Crystal  Symmetry  Functional  Calculated minimum direct band gap [eV]  measured
Ca2ZnN2  I4/mmm  GW (G0W0@PBE)  1.990  smallest direct gap = 1.9 eV (crystalline Ca2ZnN2, powder)